Computed values

r²SCAN with HSE06 band edges predicts that N on Se's site in defect chalcopyrite ZnGa2Se4 (I-4) (in the growth that favours it most) (remark: further charges may be stable) has a defect formation energy of the +2 charge state for E_F at the valence band edge of 3.29 eV, a defect formation energy of the +1 charge state for E_F at the valence band edge of 3.47 eV, a defect formation energy of the 0 charge state for E_F at the valence band edge of 2.58 eV and a defect formation energy of the -1 charge state for E_F at the valence band edge of 3.44 eV.

rev-vdW-DF2 gives Mo2Ni3Pt3 (R-3m) (1 + 1 superlattice) (remark: doubtful) a largest single-site spin moment (m_max) of 0.630 μB.

r²SCAN predicts that Al9Pt3Ca2 (Cmcm) has an absorptive part ε_2 of the interband dielectric function averaged from 800 to 2500 nm of 13.

r²SCAN gives VGaMn3Se8 (R3m) a mean atomic volume of 22.3 Å³/atom.

r²SCAN gives kilchoanite (Ca3Si2O7) a modulus of rigidity (G) of 49 GPa and a Young's modulus of 124 GPa.

r²SCAN gives a v(Ga)⁰ center in GaIn2Zr (I4/mmm) (36-atom supercell, referenced to the pure elements) an E_f of 1.95 eV.

r²SCAN gives BaPb7Si4O16 (Pm) a mean atomic volume of 15.6 Å³/atom.

PBEsol+U predicts that La2ZnIrO6 (P21/c) has a wavenumber of the highest-lying longitudinal polar phonon of 633 1/cm.

r²SCAN predicts that In6Ir6Sr (Immm) has a Sr-site V_zz of -0.82 ×10²¹ V/m², an asymmetry parameter η of the Sr EFG tensor of 0.87, a magnitude of the Sr quadrupole coupling constant of 6.08 MHz and a position of the highest-frequency peak in the strontium NQR spectrum of 0.949 MHz.

r²SCAN+rVV10 predicts that In2Sr3As4 (C2/c) has an In-site V_zz of 2.75 ×10²¹ V/m², an asymmetry parameter η of the In EFG tensor of 0.77, a magnitude of the In quadrupole coupling constant of 51.4 MHz and a position of the highest-frequency peak in the indium NQR spectrum of 8.14 MHz.

r²SCAN predicts that Cu3Pt8B2 (C2/m) has a real permittivity ε′ at 633 nm of -4.4 and an ε_2 at 633 nm of 21.

r²SCAN gives Ga2Zn3Ag6 (P-1) a plasma frequency of 6.26 eV, an rms electron group velocity at E_F of 10.0 ×10⁵ m/s, a product of electrical resistivity ρ and carrier mean free path λ of 13.5 ×10⁻¹⁶ Ω m², a ħω_p,min of 5.21 eV, a maximum plasma frequency of 6.74 eV and a ρλ along the most favorable axis of 11.5 ×10⁻¹⁶ Ω m².

r²SCAN gives NaZnO3H3 (P42bc) a second-order elastic constant C11 of 81.6 GPa, a second-order elastic constant C12 of 33.5 GPa, a second-order elastic constant C13 of 28.0 GPa, a second-order elastic constant C33 of 45.1 GPa, a second-order elastic constant C44 of 21.5 GPa and a second-order elastic constant C66 of 20.5 GPa.

r²SCAN predicts that Au5Zr3 (P4/mmm) has a reflectivity at 450 nm of 48 %, a reflectivity at 550 nm of 48 %, a reflectivity at 633 nm of 48 % and a reflectivity at 650 nm of 49 %.

r²SCAN+rVV10 gives a (0001)-oriented surface of C (R-3m) (top layer C, then C) a displacement of surface carbon atoms away from the middle of the slab of 0.01 Å.

r²SCAN predicts that CuPtZr2 (P21/m) has an average QTAIM charge of Zr of 1.61 e, an average QTAIM charge of Pt of -2.20 e and an average QTAIM charge of Cu of -1.02 e.

r²SCAN predicts that a Mn(Hf) center in HfO glass (atomic ratio Hf:O = 33.3:66.7) (mean over sites, Fermi level at the valence band's top, against δ-Mn and hcp Hf) (remark: the same calculation in HSE06 failed its lab check; a learned potential made the glass) has a ΔH_f of the defect, charge state +1 of 5.90 eV, a ΔH_f of the defect, charge state 0 of 6.22 eV, a ΔH_f of the defect, charge state -1 of 7.72 eV and a ΔH_f of the defect, charge state -2 of 10.15 eV.

HSE12s predicts that a Ni(Cu) center in CuRh2Si (Fm-3m) (substitution level 1/8) has a DOS within ~0.4 eV of E_F of 0.245 states/eV per atom, a spin polarization near E_F of -24.00 %, a cell spin magnetic moment of 3.087 μB and a largest single-site spin moment (m_max) of 1.498 μB.

r²SCAN+rVV10 predicts that C8H14N6S2Zn (P-1) has a m_h at 15° to [100] of 2.0 m_e, an effective mass of holes at 4° to the c-axis of 4.6 m_e and an effective mass of holes at 4° to the ac-plane normal of 15 m_e.

PET-OMat-S (machine-learned potential) gives ordered Al0.25Ga0.75P (P3m1) a ΔE_f of -0.47 eV atom⁻¹.

r²SCAN gives InNi2 (Cmcm) a mean atomic volume of 13.5 Å³/atom. In the lab, InNi2 (P63/mmc) shows a volume of 12.97 Å³/atom (diffraction).

r²SCAN predicts that Zn2Mg2BaGe2 (R-3m) has a N(E_F) of 0.23 per eV per atom.

optB88-vdW predicts that Ru2CeSi2 (I4/mmm) has a lattice parameter a of 4.211 Å and a unit cell dimension c of 9.702 Å. Experimentally, it has a = 4.197, c = 9.797 Å (body-centred tetragonal ThCr2Si2 type, diffraction).

r²SCAN gives a B(i)⁰ center in Ag2Pt5Mg (C2/m) (32-atom supercell, referenced to the pure elements) an E_f of -0.72 eV.